Simulation summary

With PBE, we obtain for NaSrLuCl6 in P-31c, no. 163 a calculated density of 3.13 g/cc, a ΔE vs. competing phases of 3 meV per atom and a cohesive energy of 3.99 eV atom⁻¹. With r2SCAN, we obtain for Sr2Rh5B4 in Fmmm, no. 69 a calculated density of 7.76 g/cc, a ΔE vs. competing phases of 1 meV per atom, a cohesive energy of 5.69 eV atom⁻¹ and a density of states at the Fermi level of 0.41 per eV per atom. Calculations on LuBi2O4Cl in P4/mmm with r2SCAN yield a calculated density of 8.72 g/cc, a ΔE vs. competing phases of -66 meV per atom and a cohesive energy of 4.87 eV atom⁻¹. Calculations on KCr3S5 in C2/m with PBE yield a calculated density of 3.44 g/cc, a ΔE vs. competing phases of -9 meV per atom and a cohesive energy of 4.04 eV atom⁻¹. With r2SCAN, we obtain for Ca5Pd2Ge in Ima2, no. 46 a calculated density of 3.77 g/cc, a ΔE vs. competing phases of 82 meV per atom, a cohesive energy of 3.39 eV atom⁻¹ and a density of states at the Fermi level of 0.41 per eV per atom. With r2SCAN, we obtain for A15 V3Au in Pm-3n a calculated density of 10.25 g/cc, a ⟨dNN⟩ of 2.491 angstrom, a cell parameter a of 4.840 angstrom and an average distance from the V site to its 14 nearest neighbors of 2.812 angstrom. In experiments on V3Au (Pm-3n), a = 4.88 Å (A15). Calculations on LuNiSn4 in Cmcm, no. 63 with r2SCAN yield a calculated density of 8.70 g/cc, a ΔE vs. competing phases of 2 meV per atom, a cohesive energy of 4.00 eV atom⁻¹ and a density of states at the Fermi level of 0.30 per eV per atom. With r²SCAN+rVV10, we obtain for PbThF6 in I41/amd, no. 141 a calculated density of 6.84 g/cc and a cohesive energy of 5.57 eV atom⁻¹. Calculations on LaRhP in I41md with r2SCAN yield a calculated density of 7.35 g/cc, a cohesive energy of 5.65 eV atom⁻¹ and a density of states at the Fermi level of 0.49 per eV per atom. Calculations on KLi2BP2 in I4/mmm, no. 139 with PBE yield a calculated density of 1.68 g/cc, a ΔE vs. competing phases of 63 meV per atom and a cohesive energy of 3.37 eV atom⁻¹. With PBEsol, we obtain for SrCuP in P63/mmc, no. 194 a calculated density of 5.025 g/cc, a ⟨dNN⟩ of 2.613 angstrom, a cell parameter a of 4.058 angstrom, a unit-cell edge length c of 8.440 angstrom and an average distance from the Sr site to its 12 nearest neighbors of 3.153 angstrom. In the lab, it shows a = 4.146, c = 8.376 Å (X-ray diffraction). Calculations on T-YTaO4 in I41/a, no. 88 with r2SCAN yield a calculated density of 7.48 g/cc, a ΔE vs. competing phases of 18 meV per atom and a cohesive energy of 7.42 eV atom⁻¹. In the lab, YTaO4 (phase not stated) shows a density of 7.5 g/cm³ (Nb-activated phosphor). Calculations on Tl2HgI4 in I-42m, no. 121 with r2SCAN yield a calculated density of 6.48 g/cc, a ΔE vs. competing phases of 8 meV per atom and a cohesive energy of 1.97 eV atom⁻¹. With r2SCAN, we obtain for RaSrPt2 in P-6m2, no. 187 a calculated density of 9.75 g/cc, a cohesive energy of 4.46 eV atom⁻¹ and a density of states at the Fermi level of 0.144 per eV per atom. Calculations on Cs5GdS4 in I222, no. 23 with PBE yield a calculated density of 3.43 g/cc, a ΔE vs. competing phases of 23 meV per atom and a cohesive energy of 3.28 eV atom⁻¹. With r2SCAN, we obtain for LiCu5Si2 in R-3m, no. 166 a calculated density of 6.79 g/cc, a ΔE vs. competing phases of 50 meV per atom, a cohesive energy of 3.91 eV atom⁻¹ and a density of states at the Fermi level of 0.22 per eV per atom.